First-principles data

compound  space group  system  measured  functional  remark  result
ZnP2N4  R-3  -  -  HSE  -  computed direct band gap 6.00 eV; computed energy gap including spin-orbit interaction 5.91 eV
α-dysprosium(III) sulfide  -  using the r²SCAN-relaxed structure  band gap = 1.77 eV (orthorhombic)  LC-ωPBE  4f levels left out  computed direct band gap 6.14 eV
ordered CdSn0.5Si0.5P2  I-4  -  -  r²SCANh  -  computed direct band gap 2.11 eV; computed energy gap including spin-orbit interaction 2.10 eV; density 4.44 g/cc; decomposition energy (negative if stable) 4 meV atom⁻¹
Sb2TeSe2  R-3m  -  -  HSE  -  computed direct band gap 0.57 eV
Na2TlLaCl6  R3  -  -  HSE  -  computed direct band gap 5.45 eV; computed energy gap including spin-orbit interaction 5.16 eV; computed direct band gap with SOC 5.16 eV
K3Cu2MgCl9  P-3m1  -  -  r²SCAN  -  computed direct band gap 0.21 eV
Y2TeSe2  Immm  -  -  r²SCAN+rVV10  -  computed direct band gap 2.11 eV; computed energy gap including spin-orbit interaction 1.59 eV
In2AsP  I-42d  -  -  HSE  -  computed direct band gap 0.84 eV; computed energy gap including spin-orbit interaction 0.76 eV
copper niobate (CuNb2O6)  P4_2/mnm  -  -  r²SCAN  -  computed direct band gap 0.39 eV
K2FeP2S6  P21/c  -  -  r²SCAN  -  computed direct band gap 1.27 eV
diindium pentatelluride(I)  -  -  -  HSE  -  computed direct band gap 1.64 eV
Cu3Ta7O19  P63/m  -  -  HSE  -  computed direct band gap 2.63 eV
Na2PbSnS4  Pmn2_1  -  -  r²SCAN+rVV10  -  computed direct band gap 2.48 eV; computed energy gap including spin-orbit interaction 2.09 eV
YSbO4  I4_1/a  -  -  r²SCAN  -  computed direct band gap 3.33 eV; computed energy gap including spin-orbit interaction 3.32 eV
SrGa2Te4  Cccm  -  SrGa2Te4 (I4/mcm): band gap = 0.93 eV (powder, 295 K, diffuse reflectance)  HSE  -  computed direct band gap 1.23 eV; computed energy gap including spin-orbit interaction 0.85 eV; computed direct band gap with SOC 1.16 eV
trirutile Al2TeO6  -  -  -  HSE  -  computed direct band gap 4.23 eV